DFT (PBE) run on orthorhombic LaTeCl (space group No. 62) finished: net magnetic moment = 0.00 μB/atom
PET-OMAD-S (machine-learned potential) run on cubic Ca4SeO3 (space group No. 221) (remark: doubtful: the cell and its end members may not have kept one structure) finished: energy of mixing from CaO and CaSe in the Fm-3m structure = 383.7 meV/atom
hybrid DFT (HSE06) run on PdPtP4 (space group P21/c) finished: formation energy = -0.66 eV/atom
RPBE run on Pr3PtP2 (space group Cmcm), (010) surface (remark: on the Pr side of (010), nearest to Pr and Pt) finished: barrier to splitting gaseous H2 in RPBE = 0.24 eV, transition-state energy for splitting H2 in RPBE = 0.24 eV
r2SCAN+rVV10 run on cubic Rh4H3 (space group No. 221) finished: largest atomic moment = 0.73 μB, magnetisation = 0.61 T, size of the spin polarisation at Fermi level = 15 %, lead of parallel spins over the best other order = 27 meV per magnetic atom
DFT (PBEsol) run on Heusler LiPd2Ge (space group No. 225) finished: volume = 13.4 Å³/atom
PBE+D3(BJ) run on rhombohedral Hg2AsI (space group No. 160), two-dimensional crystal, 1 monolayer finished: cleavage energy = 0.29 J/m2
Quantum ESPRESSO (PBE, equivalent core) run on NH-bridged silicon dimer with H3C (left) and H (right) terminations at +0.5% strain finished: Si 2p shift of the right atom = 0.89 eV
DFT (r2SCAN) run on cubic Ti4As3 (space group No. 220) finished: volume = 16.1 Å³/atom
revPBE run on trigonal Sr3ZrTiRuO9 (space group No. 156), La atom occupying a Sr lattice site (site 2 of 3), 11.1% La substitution finished: density of states within about 0.4 eV of the Fermi level = 0.209 states/eV per atom, spin polarisation near the Fermi level = -68.63 %, net spin moment of the cell = 4.975 μB, largest spin moment on one atom = 1.162 μB
PBE+D3 run on trigonal ordered Ga0.5Al0.5As0.5Sb0.5 (space group No. 156), uniaxially strained by +3.6% along [1-100], zero transverse strain finished: energy relative to the unstrained cell = 10.18 meV/atom, uniaxial stress, positive in tension = 3.373 GPa
RPBE run on orthorhombic ordered Ta0.5Nb0.5B2 (space group No. 47), compare: mixture finished: volume in RPBE = 9.38 Å³ per atom, formation energy in RPBE = -0.678 eV per atom
DFT (r2SCAN) run on rhombohedral LuSn2NbO6 (space group No. 148) finished: density = 7.08 g/cm³, cohesive energy = 5.83 eV/atom
DFT (r2SCAN) run on hexagonal TaN (space group No. 189), +4.5% shear deformation between [11-20] and [1-100] finished: density of states within about 0.2 eV of the Fermi level = 0.088 states/eV per atom, energy relative to the unstrained cell = 12.40 meV/atom, shear stress = 7.741 GPa
DFT (r2SCAN) run on tetragonal La2CdO2Se2 (space group No. 137) finished: volume = 22.3 Å³/atom
DFT (PBEsol) run on half-Heusler NbFeSb finished: lowest optical phonon at the zone centre (negative if imaginary) = 211.4 cm⁻¹, mean lattice thermal conductivity at 300 K = 27.51 W/(m K), mean lattice thermal conductivity at 300 K with a single isotope of each element = 27.75 W/(m K); vs experiment: thermal conductivity = 14 W/(m K) (polycrystal, 295 K, laser flash)
DFT (PBEsol) run on KN3 (space group R-3m) finished: lowest optical phonon at the zone centre (negative if imaginary) = 128.4 cm⁻¹, mean electronic relative permittivity = 2.232, long-wavelength refractive index (mean over directions) = 1.494, birefringence (extraordinary less ordinary index) = 0.384; vs experiment: KN3 (I4/mcm): electronic permittivity = 2.3, size of the birefringence = 0.14 (at 589 nm, approximate value)
DFT (PBEsol) run on cubic PtInTe (space group No. 216), wavelength: 633, thickness: 10 finished: least plasma energy over polarisations = 4.80 eV, ratio of the second-greatest to the greatest of the three principal plasma energies = 1, width of the clear window above the lowest plasmon = 0.00 eV, reflectance at 633 nm = 58 %, plasmonic quality −ε1/ε2 at 633 nm = 0.00, lightness L* = 80
DFT (r2SCAN) run on tetragonal ZnGeN2 (space group No. 115) finished: density = 6.11 g/cm³, energy above competing phases = 50 meV/atom, cohesive energy = 4.02 eV/atom
DFT (PBE) run on NiPdO2 (space group R-3m) finished: density = 7.47 g/cm³, energy above competing phases = -25 meV/atom, cohesive energy = 4.35 eV/atom, states at Fermi level = 0.43 per eV per atom
DFT (PBEsol) run on rock-salt NbC (space group No. 225), uniaxial strain ∥ [110]: -1.2% finished: lowest optical phonon at the zone centre (negative if imaginary) = 536.8 cm⁻¹, electron-phonon coupling constant λ = 0.788, electrons' mean free path at 300 K = 4.217 nm; vs experiment: unstrained NbC (rock salt, Fm-3m): electron–phonon coupling constant = 0.6 (powder, by McMillan's formula, specific heat and Tc with McMillan formula)
DFT (r2SCAN) run on rhombohedral Cs3(B12H12)Br (space group No. 166) finished: formation energy = -0.55 eV/atom
DFT (r2SCAN) run on ScTiFe2 (space group Fm-3m) finished: density = 5.58 g/cm³, cohesive energy = 4.52 eV/atom, states at Fermi level = 1.239 per eV per atom
DFT (PBEsol) run on tetragonal CuZnO2 (space group No. 122) finished: net magnetic moment = 0.20 μB/atom
DFT (r2SCAN) run on cubic Ac3ThPbAs3 (space group No. 221) finished: net magnetic moment = 0.00 μB/atom
r2SCAN+rVV10 run on Heusler Cu2ZrAl (space group No. 225) finished: shear modulus = 57 GPa, Young's modulus = 152 GPa
r2SCAN+rVV10 with independent particles and HSE06's gap, at 589 nm run on InSnO3F (space group Amm2) finished: birefringence at 589 nm, if that lies below the direct gap = 0.107, refractive index at 589 nm, if that lies below the direct gap = 1.90
PBEsol on HSE06 bands+SOC run on tetragonal ordered Ga0.5Al0.5P (space group No. 115) (remark: doubtful) finished: hole mobility at 300 K (along c) = 128.9 cm²/(V s)
DFT (r2SCAN) run on trigonal Li3AgB2 (space group No. 156) finished: density = 3.13 g/cm³, cohesive energy = 3.48 eV/atom, states at Fermi level = 0.24 per eV per atom
DFT (LDA) run on ScAlN2 (space group R3m), -0.8% uniaxial strain along [1-100] (remark: doubtful: the k-points may have missed a band edge, or a crossing of bands) finished: mean electron effective mass = 1.51 m_e
r2SCAN+rVV10 run on orthorhombic ZnGaAsTe (space group No. 25) finished: density = 5.57 g/cm³, energy above competing phases = 34 meV/atom, cohesive energy = 3.02 eV/atom
WC run on rhombohedral ordered Sc0.5In0.5N (space group No. 166) finished: mean electron effective mass = 0.66 m_e